Calculated properties

r2SCAN predicts that orthorhombic LaBiS3 (Pnma) has an average volume per atom of 25.3 Å3/atom. r2SCAN predicts that hexagonal LaZnGa (P63/mmc) has an average volume per atom of 23.4 Å3/atom. r2SCAN predicts that B1 NaBr ((110) biaxial strain, ε = -1.5%) has an average volume per atom of 25.5 Å3/atom. As measured, unstrained NaBr (Fm-3m) has a volume of 26.64 Å³/atom (diffraction). r2SCAN predicts that monoclinic LiY2AgS4 (C2/m) has an average volume per atom of 20.9 Å3/atom. r2SCAN predicts that cubic Co2ZrGe (Fm-3m) has an average volume per atom of 13.7 Å3/atom. r²SCAN+rVV10 gives tetragonal HfTa2Te2 (I4mm) an average volume per atom of 23.0 Å3/atom. r²SCAN+rVV10 gives BaAuBi (P-6m2) an average volume per atom of 32.6 Å3/atom. When BaAuBi (P63/mmc) is measured, the volume is 31.84 Å³/atom (diffraction). r2SCAN predicts that trigonal PrRuTcO6 (P312) has an average volume per atom of 13.3 Å3/atom. r²SCAN+rVV10 gives triclinic KFeI4 (P-1) an average volume per atom of 43.5 Å3/atom. PET-OMat-S (machine-learned potential) predicts that Ga3BP4 (P-43m) has an average volume per atom of 18.2 Å3/atom. SevenNet-l3i5 (machine-learned potential) predicts that rock-salt LaTe (Fm-3m) has an average volume per atom of 34.2 Å3/atom. When it is measured, the volume is 32.91 Å³/atom (diffraction). PBEsol predicts that 2H-CuInO2 (P63/mmc) (at 8 GPa) has an average volume per atom of 12.9 Å3/atom. As measured, CuInO2 (R-3m) at ambient pressure has a volume of 13.60 Å³/atom (diffraction).